Calculated properties

DFT-r2SCAN gives Sr6BiAl(BO3)6 (space group R-3) a Cv (T = 50 K) of 102 J/(mol K), a Cv (T = 100 K) of 259 J/(mol K), a Cv (T = 200 K) of 438 J/(mol K), a Cv (T = 298 K) of 541 J/(mol K), a Cv (T = 600 K) of 691 J/(mol K) and a Cv (T = 1000 K) of 752 J/(mol K).

r2SCAN, harmonic predicts that rhombohedral Ti2Fe2Ir2ZnSi (space group R-3m, no. 166) (element: Zn) has an upper-to-lower edge frequency ratio of the lowest phonon band gap (r2SCAN, 1 if no gap) of 1.09, a vibrational zero-point energy at the r²SCAN level of 42.7 meV per atom, a phonon entropy at 298 K calculated with r2SCAN of 204.8 J/(mol K), a centroid of the Zn-projected phonon DOS calculated with r2SCAN of 206 cm^-1, a mean force constant of Zn (r2SCAN) of 174 N/m and a one-dimensional root-mean-square displacement of zinc at 0 K from r2SCAN of 0.0373 angstrom.

DFT-r2SCAN gives cubic CsNa4Au3F12 (space group Im-3, no. 204) an E above hull of 60 meV per atom, a cohesive energy (E_coh) of 3.37 eV per atom, a density of states at the Fermi energy of 0.76 per eV per atom, an unrenormalized Sommerfeld coefficient γ0 of 36.0 mJ/(mol K²), a calculated density of 5.83 g/cm^3 and a ΔEf with SOC of -2.091 eV per atom.

DFT-r2SCAN gives orthorhombic NbFeRuPt (space group Pmmm, no. 47) an E above hull of 55 meV per atom, a cohesive energy (E_coh) of 6.14 eV per atom, a density of states at the Fermi energy of 0.46 per eV per atom, an unrenormalized Sommerfeld coefficient γ0 of 4.32 mJ/(mol K²), a calculated density of 12.67 g/cm^3 and a ΔEf with SOC of -0.370 eV per atom.

PBEsol+DMFT predicts that Ta2VWN4 (space group P3m1) has a γ of 5.264 mJ/(mol K²).

PBEsol+DMFT predicts that a (100) slab of tetragonal VO (vanadium monoxide) (space group P4/nmm, no. 129) (slab thickness = 4.2 Å) has a γ of 10.142 mJ/(mol K²).

r2SCAN+rVV10 predicts that triclinic Hg2HfCl5 (space group P-1, no. 2) has an E above hull of 82 meV per atom, a cohesive energy (E_coh) of 3.31 eV per atom, a density of states at the Fermi energy of 0.06 per eV per atom, an unrenormalized Sommerfeld coefficient γ0 of 1.20 mJ/(mol K²), a calculated density of 5.64 g/cm^3 and a ΔEf with SOC of -1.462 eV per atom.

DFT-r2SCAN predicts that orthorhombic Ba2PtAu3 (space group Pmm2, no. 25) has an E above hull of 40 meV per atom, a cohesive energy (E_coh) of 4.13 eV per atom, a density of states at the Fermi energy of 0.33 per eV per atom, an unrenormalized Sommerfeld coefficient γ0 of 4.62 mJ/(mol K²), a calculated density of 10.55 g/cm^3 and a ΔEf with SOC of -0.764 eV per atom.

DFT-r2SCAN predicts that Sr(PF6)F (space group P-1) has a Cv (T = 50 K) of 43.2 J/(mol K), a Cv (T = 100 K) of 80.1 J/(mol K), a Cv (T = 200 K) of 133.2 J/(mol K), a Cv (T = 298 K) of 166.5 J/(mol K), a Cv (T = 600 K) of 205.2 J/(mol K) and a Cv (T = 1000 K) of 216.9 J/(mol K).

DFT-r2SCAN gives monoclinic Ba3Al2Ge2 (space group C2/m, no. 12) an E above hull of 96 meV per atom, a cohesive energy (E_coh) of 3.50 eV per atom, a density of states at the Fermi energy of 0.48 per eV per atom, an unrenormalized Sommerfeld coefficient γ0 of 7.84 mJ/(mol K²) and a calculated density of 4.49 g/cm^3.

DFT-r2SCAN predicts that hexagonal MoNi2 (space group P6/mmm, no. 191) has a S(298.15 K) of 86.79 J/(mol K).

DFT-r2SCAN gives orthorhombic KFeZrS3 (space group Cmcm, no. 63) an E above hull of 0.0 meV per atom, a cohesive energy (E_coh) of 4.78 eV per atom, a density of states at the Fermi energy of 0.25 per eV per atom, an unrenormalized Sommerfeld coefficient γ0 of 3.48 mJ/(mol K²) and a calculated density of 3.57 g/cm^3.

DFT-r2SCAN gives scheelite-type barium tungstate (BaWO4) (space group I4_1/a, no. 88) a phonon entropy at 50 K of 20.4 J/(mol K), a phonon entropy at 100 K of 55.2 J/(mol K), a phonon entropy at 200 K of 113.4 J/(mol K), a phonon entropy at 298 K of 156.0 J/(mol K), a phonon entropy at 600 K of 245.4 J/(mol K) and a phonon entropy at 1000 K of 317.4 J/(mol K). Measurements on it find a standard entropy of 152 J/(mol K) (tetragonal).

PBEsol+DMFT gives monoclinic Ta5Co (space group P2/m, no. 10) a γ of 19.920 mJ/(mol K²).

r2SCAN+rVV10 predicts that Sb0.5Se0.33As0.17 glass (remark: a learned potential made the glass) has a phonon entropy Sph (T = 300 K) of 5.39 k_B per atom and a ZPVE of 21.5 meV per atom.

r2SCAN+rVV10 gives triclinic (H3O)BF4 (space group P-1, no. 2) a Cv (T = 50 K) of 27.9 J/(mol K), a Cv (T = 100 K) of 55.8 J/(mol K), a Cv (T = 200 K) of 93.6 J/(mol K), a Cv (T = 298 K) of 120.6 J/(mol K), a Cv (T = 600 K) of 164.7 J/(mol K) and a Cv (T = 1000 K) of 189.0 J/(mol K).

DFT-r2SCAN predicts that orthorhombic Ag4AuF5 (space group Immm, no. 71) has an E above hull of 119 meV per atom, a cohesive energy (E_coh) of 2.92 eV per atom, a density of states at the Fermi energy of 0.09 per eV per atom, an unrenormalized Sommerfeld coefficient γ0 of 2.1 mJ/(mol K²), a calculated density of 7.69 g/cm^3 and a ΔEf with SOC of -0.982 eV per atom.

PBEsol+DMFT gives monoclinic La2Pd2Au3 (space group C2/m, no. 12) (ε_biax = +1.5% in the (010) plane, all other strains zero) a γ of 6.664 mJ/(mol K²).

DFT-r2SCAN gives cubic Ni4CoFeS8 (space group F-43m, no. 216) an E above hull of 25 meV per atom, a cohesive energy (E_coh) of 4.19 eV per atom, a density of states at the Fermi energy of 0.58 per eV per atom, an unrenormalized Sommerfeld coefficient γ0 of 19.0 mJ/(mol K²) and a calculated density of 4.59 g/cm^3.

DFT-r2SCAN predicts that orthorhombic YPd6Cu5 (space group Cmmm, no. 65) has an E above hull of 56 meV per atom, a cohesive energy (E_coh) of 4.33 eV per atom, a density of states at the Fermi energy of 0.24 per eV per atom, an unrenormalized Sommerfeld coefficient γ0 of 6.7 mJ/(mol K²) and a calculated density of 10.05 g/cm^3.

PBEsol+DMFT predicts that CuNiAlB2 (space group Cmmm) (1 + 1 superlattice) has a γ of 2.745 mJ/(mol K²).

DFT-r2SCAN predicts that tetragonal Ti2CN (space group P4/mmm, no. 123) has an E above hull of 6 meV per atom, a cohesive energy (E_coh) of 6.94 eV per atom, a density of states at the Fermi energy of 0.31 per eV per atom, an unrenormalized Sommerfeld coefficient γ0 of 2.96 mJ/(mol K²) and a calculated density of 5.17 g/cm^3.

DFT-r2SCAN gives orthorhombic V2P (divanadium phosphide) (space group Pnma, no. 62) a phonon entropy at 50 K of 2.1 J/(mol K), a phonon entropy at 100 K of 13.2 J/(mol K), a phonon entropy at 200 K of 41.7 J/(mol K), a phonon entropy at 298 K of 65.1 J/(mol K), a phonon entropy at 600 K of 113.1 J/(mol K) and a phonon entropy at 1000 K of 150.3 J/(mol K).

r2SCAN+U predicts that cubic MoO2 (molybdenum dioxide) (space group Fm-3m, no. 225) has a phonon entropy at 50 K of 0.9 J/(mol K), a phonon entropy at 100 K of 6.0 J/(mol K), a phonon entropy at 200 K of 23.4 J/(mol K), a phonon entropy at 298 K of 41.4 J/(mol K), a phonon entropy at 600 K of 84.3 J/(mol K) and a phonon entropy at 1000 K of 120.3 J/(mol K). Experiment gives MoO2 (P21/c) a standard entropy of 46.29 J/(mol K) (298.15 K, evaluated compilation).